1. amorphous Hf0.65Zr0.19Y0.11Ti0.05Ox: r2SCAN+rVV10 (remark: a learned potential made the glass; this method failed its lab check; its conductivities tend to be low) thermal conductivity at room temperature from Allen-Feldman theory 0.865 W m⁻¹ K⁻¹, thermal diffusivity (300 K) 0.340 mm²/s
2. Ba6Ag2Al in Fmmm: r2SCAN+rVV10 ΔEf -0.15 eV/atom
3. TaS2 (0001) grown on hexagonal MoTe2 (0001): r2SCAN+rVV10 minimum distance across the interface d_min 3.52 Å, potential step due to the interface dipole 1.31 eV
4. LaFeCoAs2 in I-4m2, no. 119: r²SCAN density of states at the Fermi level 0.48 per eV per atom
5. CsNa3U4Mo2O20 in P-1, no. 2: r²SCAN mean net atomic charge of Cs from Bader analysis 0.93 e, mean net atomic charge of Na from Bader analysis 0.91 e, mean net atomic charge of U from Bader analysis 3.04 e, mean net atomic charge of Mo from Bader analysis 2.74 e, mean net atomic charge of O from Bader analysis -1.06 e
6. Mo3Ni2N in P4132, no. 213, neutral H interstitial, 24-atom simulation cell: GGA-PBEsol DOS near EF (about ±0.4 eV) 0.570 states/eV per atom
7. Mg2ZnSb2 in P3m1, no. 156: PET-MAD-S 1.6 (machine-learned potential) bulk modulus K 47 GPa
8. TaNb2Co9, (0001) film, about 12 Å thick (on the ordered crystal's own axes), with Al for the outermost Co: HSE (remark: doubtful) vacuum work function 4.30 eV
9. Sr2Co(OH)6 in P21/c, no. 14: r2SCAN+U net magnetization 0.00 μB per atom
10. U2Np3O10 in P-1, no. 2: r2SCAN+U shifted to the HSE06 gap refractive index extrapolated to infinite wavelength 2.40, high-frequency dielectric constant ε∞ 5.77, n at 589 nm 2.99, long-wavelength birefringence 0.173, birefringence at a wavelength of 589 nm 0.846, lowest photon energy with direct absorption coefficient α_dir ≥ 1 μm⁻¹ 2.00 eV
11. zinc-blende BP: HSE06+D3 V/N 11.3 Å^3/atom [observed: volume 11.77 Å³/atom (diffraction)]
12. ScI3 in R-3: r2SCAN+rVV10 in-plane (ab) hole effective mass 1.6 m₀, mh* along c 0.72 m₀
13. Y3Ni4Zn7 in C2/m: r²SCAN Im ε_inter at ħω = 0.5 eV 91, Im ε_inter at ħω = 0.75 eV 60, Im ε_inter at ħω = 1 eV 44, Im ε_inter at ħω = 1.25 eV 33, Im ε_inter at ħω = 1.5 eV 27, Im ε_inter at ħω = 2 eV 18
14. SrMnNiGe2 in I-4m2, no. 119: r²SCAN m(Mn) 3.51 μ_B, m(Ge) -0.09 μ_B
15. Sc(OH)3 in R-3: r²SCAN single-crystal elastic constant C11 143 GPa, single-crystal elastic constant C12 35.8 GPa, single-crystal elastic constant C13 53.1 GPa, single-crystal elastic constant C33 124 GPa, single-crystal elastic constant C44 67.9 GPa, single-crystal elastic constant C14 -21.6 GPa
16. Ti (10-11) grown on InN (10-10): r2SCAN+rVV10 minimum distance across the interface d_min 1.89 Å, potential step due to the interface dipole -0.377 eV